Calculated properties

[r2SCAN] R-phase nitinol (P-3, #147): mean Bader basin volume (Ti) = 10.2 Å³, mean Bader basin volume (Ni) = 16.4 Å³
[r2SCAN+U] Ni4MoO5 (I4/m): shear modulus = 81 GPa, Young's modulus = 214 GPa
[PBEsol] orthorhombic Ba2LiO3 (Immm, #71): energy of formation = -2.10 eV per atom
[G0W0 with spin-orbit coupling] pyrochlore lutetium stannate: calculated band gap = 4.98 eV
[r2SCAN] Rh2IrPt9 (P4/mmm): nearest neighbours (Ir–Pt) = 2.76 Å, nearest neighbours (Pt–Pt) = 2.76 Å, nearest neighbours (Rh–Pt) = 2.76 Å
[HSE06] rosenhahnite (Ca3Si3O8(OH)2): calculated least direct gap = 6.76 eV
[r2SCAN] orthorhombic BaTi2F11 (Ima2, #46): net moment = 0.07 μB per atom
[r2SCAN] tetragonal HgZnS2 (I-42d, #122): distance to the next valence band = 0.00 eV
[HSE06] monoclinic AcCuTe2 (P2_1/c, #14): calculated least direct gap = 1.42 eV, calculated band gap with spin-orbit coupling = 1.16 eV
[r2SCAN] tetragonal TiV2Al (P4/mmm, #123): net moment = 0.00 μB per atom
[r2SCAN+rVV10] monoclinic Rb2SrGeCl6 (P2_1/c, #14): volume = 30.2 Å³ per atom
[PBEsol] hexagonal chromium disilicide, ε_[0001] = +0.5%, uniaxial: volume = 11.6 Å³ per atom [measured: unstrained CrSi2 (P6422): volume 12.02 Å³/atom (diffraction)]